Within r²SCAN+U, Mo13O33 in P1 is found to have a V/N of 13.4 Å^3/atom.
B2Rh5Y3 in P4/mbm, tetragonal was studied in r²SCAN, where its V/N equals 15.6 Å^3/atom.
Cl3La3O6Te in P6_3/m, hexagonal was studied in r²SCAN, where its V/N equals 16.5 Å^3/atom.
Ba2O6SnTi in P4/mmm, tetragonal (space group Pmm2 prior to optimization) was studied in PBEsol, where its V/N equals 13.3 Å^3/atom.
AlGaSe4Zn in I-4, tetragonal was studied in r²SCAN+rVV10, where its V/N equals 23.7 Å^3/atom.
Within r²SCAN, PdPt2Rh6 in P4_2/mnm, tetragonal is found to have a V/N of 14.2 Å^3/atom.
Within SevenNet-l3i5+D3(BJ) (machine-learned potential), CO2 in C2/c is found to have a V/N of 16.1 Å^3/atom. In experiments on CO2 (Pa-3), the volume is 14.82 Å³/atom (150 K, diffraction).
Within r²SCAN, CuMg5Pd4 in P4/mmm, tetragonal is found to have a V/N of 15.6 Å^3/atom.
Bi8Ga14TiRuO36 in P2 was studied in r²SCANh, where its V/N equals 13.0 Å^3/atom.
Within PBEsol, AlHf2 in I4/mmm, tetragonal is found to have a V/N of 19.7 Å^3/atom.
La5Ge2Sb2 in Cmce was studied in r²SCAN+rVV10, where its V/N equals 31.1 Å^3/atom.
La4GeSb in P21/m was studied in r²SCAN, where its V/N equals 32.8 Å^3/atom.
Within rVV10, AuNi4Sc in F-43m, cubic (uniaxial strain ∥ [111]: +3.6%) is found to have a V/N of 13.5 Å^3/atom.
Within LDA, I6InMnSnTl in R3, rhombohedral is found to have a V/N of 36.4 Å^3/atom.
Within r²SCAN, Pt6TiV in P4/mmm, tetragonal is found to have a V/N of 15.0 Å^3/atom.
Within PET-MAD-S 1.6 (machine-learned potential), V2AlC MAX phase in P63/mmc (-2.4% biaxial strain in the (11-20) plane) is found to have a V/N of 11.4 Å^3/atom.
As2O6U in P-3m1, trigonal was studied in r²SCAN, where its V/N equals 11.9 Å^3/atom.
Within r²SCAN, GeIn6Sr2 in P-3m1, trigonal is found to have a V/N of 27.6 Å^3/atom.
CaCl2H in C2/m, monoclinic was studied in r²SCAN+rVV10, where its V/N equals 22.8 Å^3/atom.
Within r²SCAN, SiSn3 in P-1, triclinic is found to have a V/N of 31.1 Å^3/atom.
AlMnPt2 in Cmmm, orthorhombic was studied in r²SCAN (remark: not the ground state), where its V/N equals 14.6 Å^3/atom.
T-NbO4Y (+2% equibiaxial strain in (001)) was studied in r²SCAN-L, where its V/N equals 12.7 Å^3/atom. Experiment gives unstrained NbO4Y (C2/c) a volume of 12.22 Å³/atom (diffraction).
C4TeY6 in Cmcm, orthorhombic was studied in r²SCAN, where its V/N equals 19.8 Å^3/atom.
MgCo2P2 in I4/mmm was studied in r²SCAN, where its V/N equals 12.7 Å^3/atom.
Within r²SCANh, Hf3Hg2N2 in R-3m, rhombohedral is found to have a V/N of 15.7 Å^3/atom.
Within r²SCAN, HfZn3 in Imma, orthorhombic is found to have a V/N of 16.0 Å^3/atom.
CoTe5Ti2 in P-3m1, trigonal was studied in r²SCAN+rVV10, where its V/N equals 25.5 Å^3/atom.
Within r²SCAN, ZrAuGa in F-43m is found to have a V/N of 20.5 Å^3/atom.
Within TM, GaN2Sc in R-3m, rhombohedral (uniaxial strain ∥ [0001]: +2%) is found to have a V/N of 10.6 Å^3/atom.
Within r²SCAN, AlSiTa in P2_1/m, monoclinic (-0.75% equibiaxial strain in (010)) is found to have a V/N of 15.3 Å^3/atom.
RaHo2PdO5 in P4/mbm was studied in r²SCAN, where its V/N equals 14.0 Å^3/atom.
Within PBEsol, N5Nb4 in I4/m, tetragonal (uniaxial strain ∥ [100]: +1.5%) is found to have a V/N of 11.1 Å^3/atom. In the lab, unstrained N5Nb4 (I4/m) shows a volume of 11.28 Å³/atom (diffraction).